Computed values

hexagonal close-packed titanium by MEAM (force field) → volume 17.6 Å³/atom; vs observed: volume 17.66 Å³/atom (diffraction)
SnHfO4 in Cmmm by MACE-MPA-0 (machine-learned potential) → volume 12.7 Å³/atom